First-principles data

At the a learned potential, harmonic, on a structure that the potential relaxed and DFT didn't level, hexagonal Cs2SiIF5 (space group P-6) shows an upper-to-lower edge frequency ratio of the lowest phonon band gap (machine-learning potential, 1 if no gap) of 1.48, a MLIP zero-point energy E_ZPE of 51.1 meV per atom and a S_vib (298 K, MLIP) of 324.9 J/(mol K).
At the PBE level, hexagonal beryllium (Be) (space group P63/mmc) (at 6 GPa) shows a standard entropy at 298.15 K of 8.100 J/(mol K). Experimentally, Be (P63/mmc) at ambient pressure has a standard entropy of 9.5 J/(mol K) (298.15 K, evaluated compilation).
According to PBEsol, L12 YPt3 (space group Pm-3m) has a frequency of the lowest Γ-point optical mode (negative values denote imaginary frequencies) of 124.0 cm-1, an isotropically averaged linear thermal expansion coefficient (TEC) at room temperature of 9.581 ppm/°C, a Grüneisen γ(300 K) of 2.335, a heat capacity at constant pressure (300 K) of 100.04 J/(mol K) and a standard entropy at 298.15 K of 155.60 J/(mol K).
According to PBEsol, tetragonal ordered ZnTe0.5Se0.5 (space group P-4m2) has an isotropically averaged linear thermal expansion coefficient (TEC) at room temperature of 7.859 ppm/°C, a Grüneisen γ(300 K) of 0.853, a heat capacity at constant pressure (300 K) of 48.04 J/(mol K) and a standard entropy at 298.15 K of 77.52 J/(mol K).